First-principles data

Calculations on Ba2LaO6Sb (space group Pn-3, No. 201) with r2SCAN meta-GGA yield a dE_g/dP of 79.0 meV/GPa, a theoretical volume deformation potential of the band gap aV of -10.2 eV, a theoretical slope of the minimum direct gap vs. ln(V/V0) of -10.2 eV and a bulk modulus of 129 GPa.

Calculations on beta-NaOH·4H2O with r2SCAN+rVV10 yield a dE_g/dP of 193 meV/GPa, a theoretical volume deformation potential of the band gap aV of -3.23 eV, a theoretical slope of the minimum direct gap vs. ln(V/V0) of -3.14 eV and a bulk modulus of 16.7 GPa.

With r2SCAN+rVV10, we obtain for MgHg2S3 (space group Imm2) a dE_g/dP of 35.6 meV/GPa, a theoretical volume deformation potential of the band gap aV of -2.18 eV, a theoretical slope of the minimum direct gap vs. ln(V/V0) of -2.18 eV and a bulk modulus of 61.3 GPa.

In the lab, Li2O2 (P63/mmc) shows a bulk modulus of 94.77 GPa (powder, synchrotron XRD in a diamond anvil cell to 57 GPa). With r2SCAN meta-GGA, we obtain for Li2O2 (space group P4_2/mnm, No. 136) a dE_g/dP of 14.4 meV/GPa, a theoretical volume deformation potential of the band gap aV of -0.74 eV, a theoretical slope of the minimum direct gap vs. ln(V/V0) of -0.90 eV and a bulk modulus of 51.5 GPa.

Calculations on C7H7ClN2 (space group Cc, No. 9) with r2SCAN+rVV10 yield a dE_g/dP of -62.6 meV/GPa, a theoretical volume deformation potential of the band gap aV of 1.01 eV, a theoretical slope of the minimum direct gap vs. ln(V/V0) of 0.46 eV and a bulk modulus of 16.1 GPa.

With r2SCAN meta-GGA, we obtain for Ca2N3V (space group Cmce, No. 64) a dE_g/dP of 6.3 meV/GPa, a theoretical volume deformation potential of the band gap aV of -0.63 eV, a theoretical slope of the minimum direct gap vs. ln(V/V0) of -0.63 eV and a bulk modulus of 99.9 GPa.

With r2SCAN+U, we obtain for Ca2Co3O8 (space group P63mc) a dE_g/dP of -6.6 meV/GPa, a theoretical volume deformation potential of the band gap aV of 0.92 eV, a theoretical slope of the minimum direct gap vs. ln(V/V0) of 0.87 eV, a d(log moment)/d(log volume) of 1.01 and a bulk modulus of 138 GPa.

Calculations on BaBiNO5 (space group Cm, No. 8) with r2SCAN meta-GGA yield a dE_g/dP of -92.9 meV/GPa, a theoretical volume deformation potential of the band gap aV of 3.48 eV, a theoretical slope of the minimum direct gap vs. ln(V/V0) of 3.32 eV and a bulk modulus of 37.5 GPa.

With r2SCAN+U, we obtain for CrMgO8P2Sr (space group P-1, No. 2) a dE_g/dP of 6.4 meV/GPa, a theoretical volume deformation potential of the band gap aV of -0.54 eV, a theoretical slope of the minimum direct gap vs. ln(V/V0) of -0.54 eV, a d(log moment)/d(log volume) of 0.08 and a bulk modulus of 85.4 GPa.

Calculations on Ba4AgSb3O12 (space group Im-3m) with r2SCAN meta-GGA yield a dE_g/dP of -4.7 meV/GPa, a theoretical volume deformation potential of the band gap aV of 0.60 eV and a bulk modulus of 129 GPa.

With r2SCAN+U, we obtain for Ni4O5Zn (space group C2/m, No. 12) a dE_g/dP of 26.6 meV/GPa, a theoretical volume deformation potential of the band gap aV of -5.54 eV, a theoretical slope of the minimum direct gap vs. ln(V/V0) of -5.69 eV, a d(log moment)/d(log volume) of 0.10 and a bulk modulus of 209 GPa.

Calculations on CaCu2S2 (space group P-3m1, No. 164) with r2SCAN meta-GGA yield a dE_g/dP of 51.9 meV/GPa, a theoretical volume deformation potential of the band gap aV of -4.34 eV, a theoretical slope of the minimum direct gap vs. ln(V/V0) of -4.34 eV and a bulk modulus of 83.6 GPa.

Calculations on Cl5InK4 (space group C2/m, No. 12) with r2SCAN+rVV10 yield a dE_g/dP of -32.1 meV/GPa, a theoretical volume deformation potential of the band gap aV of 0.69 eV, a theoretical slope of the minimum direct gap vs. ln(V/V0) of 1.60 eV and a bulk modulus of 21.5 GPa.

With r2SCAN+rVV10, we obtain for ordered AuSe0.5S0.5 (space group Cm, No. 8) a dE_g/dP of -162 meV/GPa, a theoretical volume deformation potential of the band gap aV of 4.50 eV, a theoretical slope of the minimum direct gap vs. ln(V/V0) of 4.30 eV and a bulk modulus of 27.8 GPa.

With r2SCAN meta-GGA, we obtain for IrSiTe (space group P2_1/c, No. 14) a dE_g/dP of 11.7 meV/GPa, a theoretical volume deformation potential of the band gap aV of -1.66 eV, a theoretical slope of the minimum direct gap vs. ln(V/V0) of -2.56 eV and a bulk modulus of 143 GPa.

With r2SCAN+rVV10, we obtain for Ba4Bi2O (space group I4mm, No. 107) a dE_g/dP of -53.8 meV/GPa, a theoretical volume deformation potential of the band gap aV of 1.82 eV, a theoretical slope of the minimum direct gap vs. ln(V/V0) of 1.82 eV and a bulk modulus of 33.9 GPa.